Calculated properties

Measurements on TaCl5 (C2/m) find a volume of 26.38 Å³/atom (193 K, diffraction). Within r²SCAN, TaCl₅ (C2/m) is found to have a volume of 28.6 A^3/atom.
Cs₃SbF₆ (R3) was studied in r²SCAN+rVV10, where its volume equals 22.8 A^3/atom.